Laboratory data

By experiment, one obtains for ThAs (rock-salt, Fm-3m, Z = 4) a volume of the conventional unit cell of 212.8 Å³.

By experiment, one obtains for Fe3B7IO13 (Pca21, 96 atoms per cell, diffraction) a volume of the conventional unit cell of 915.6 Å³.

Measurements on ErH9C4N2O8 (Pca21, 96 atoms per cell, 290 K, diffraction) yield a volume of the conventional unit cell of 906.7 Å³.

Measurements on BiCuSeO (ZrCuSiAs-type tetragonal, P4/nmm, Z = 2, ceramic, 300 K, XRD Rietveld refinement) yield a volume of the conventional unit cell of 137.2 Å³.

By experiment, one obtains for Ir3Ga5 (chimney-ladder, tP32, P-4n2, Z = 4) a volume of the conventional unit cell of 481.5 Å³.

Measurements on LiTaO3 (rhombohedral, R3c, hexagonal axes, Z = 6) yield a volume of the conventional unit cell of 316.3 Å³.

By experiment, one obtains for CuCo2S4 (spinel, Fd-3m, Z = 8) a volume of the conventional unit cell of 846.1 Å³.

Measurements on EuSi2Ir2 (I4/mmm, Z = 2, diffraction) yield a volume of the conventional unit cell of 167.8 Å³.